DFT results

Sr3HfTi2O9 in P-3m1, trigonal, (01-11) facet, HfTi2O6-terminated, with Sr3O3 beneath, from the bulk band edges | r2SCAN meta-GGA | CBM depth below vacuum 3.44 eV
FrNbF6 in R-3, rhombohedral, (11-20) facet, 4.1 Å slab | HSEsol | CBM depth below vacuum 3.33 eV
diamond cubic elemental silicon in Fd-3m, cubic, (100) facet, Si-terminated, with Si beneath, from the bulk band edges | r2SCAN meta-GGA | CBM depth below vacuum 4.37 eV [experiment: surface electron affinity = 3.83 eV ((100) face, angle-resolved UPS)]
Rb2ZrCl4Br2 in I4/m, tetragonal, (101) facet, 6.0 Å slab | GAM | CBM depth below vacuum 3.40 eV
ZnBi2F12, freestanding sheet | HISS | CBM depth below vacuum 7.78 eV
Cs2PdTe2 in Immm, orthorhombic, (100) facet, 4.1 Å slab | HSE06 hybrid DFT | CBM depth below vacuum 2.70 eV
Cu2InGaS4 in I-4, (101) surface, ending in S over In, S and Ga, from the bulk band edges | r2SCAN meta-GGA | CBM depth below vacuum 4.51 eV
Sr4Ti3IrO12 in P4/m, tetragonal, (100) facet, terminated by 2 O, with Sr2Ti2O2 beneath, from the bulk band edges | r2SCAN meta-GGA | CBM depth below vacuum 5.03 eV
RbBaBr3 in Pmmn, orthorhombic, (100) facet, 9.8 Å slab | HSE12s | CBM depth below vacuum 1.91 eV
TiVO4 in C2221, orthorhombic, (110) facet, 9.2 Å slab | r2SCAN meta-GGA (remark: doubtful: the cells may differ in a second way, such as a distortion that only some of them made, so their differences needn't come from the stated change) | CBM depth below vacuum 4.88 eV
BaBiO(BO3) in Pnma, (001) surface, ending in Ba over 2 O, from the bulk band edges | HSE06 hybrid DFT | CBM depth below vacuum 0.55 eV
aluminium sulphide (Al2S3) in R-3c, rhombohedral, (10-11) facet, S-terminated, with Al, S and Al beneath, from the bulk band edges | HSE06 hybrid DFT | CBM depth below vacuum 4.22 eV
BaHf2O5 in C2/m, monoclinic, (100) facet, O-terminated, with HfO beneath, from the bulk band edges | r2SCAN meta-GGA | CBM depth below vacuum 1.44 eV
AgCuIn2S4 in I-4, (110) surface, ending in CuInS2 over S, from the bulk band edges | HSE06 hybrid DFT | CBM depth below vacuum 4.81 eV
BaAl4O7 in Pmn21, (100) surface, ending in BaO over Al, from the bulk band edges | r2SCAN meta-GGA | CBM depth below vacuum 0.77 eV
BaSeF6 in R-3m, rhombohedral, (01-12) facet, F-terminated, with 2 F beneath, from the bulk band edges | HSE06 hybrid DFT | CBM depth below vacuum 2.57 eV
AgInSeS in Cc, monoclinic, (010) facet, InSeS-terminated, with Ag beneath, from the bulk band edges | HSE06 hybrid DFT | CBM depth below vacuum 4.94 eV
double perovskite Cs2NaInF6, (110) facet, terminated by 2 F, with Cs2NaInF2 beneath, from the bulk band edges | r2SCAN meta-GGA | CBM depth below vacuum 2.24 eV
Pt3TeS2Se3 in Cm, monoclinic, freestanding sheet, 2 monolayers | HSE12 (remark: doubtful) | CBM depth below vacuum 4.00 eV
LiBa2ReN4 in P21/m, (001) surface, ending in Ba over LiN, from the bulk band edges | r2SCAN meta-GGA | CBM depth below vacuum 1.00 eV
MgNi4O8 in R-3m, rhombohedral, (10-14) facet, terminated by a half layer of Ni, with 2 O beneath, from the bulk band edges | r²SCAN+U | CBM depth below vacuum 5.53 eV
TeAsCl in P3m1, sheet, 2 layers | DFT-LDA (remark: doubtful) | CBM depth below vacuum 3.75 eV
ordered Ge0.3125Si0.6875 in Cm, monoclinic, (001) facet, Si-terminated, with Si, Ge, Si, Si, Si, Si, Si and Si beneath, from the bulk band edges | HSE06 hybrid DFT | CBM depth below vacuum 3.97 eV
Rb2NaRhCl6 in P-3m1, trigonal, (10-10) facet, 12.0 Å slab | DFT-LDA | CBM depth below vacuum 3.65 eV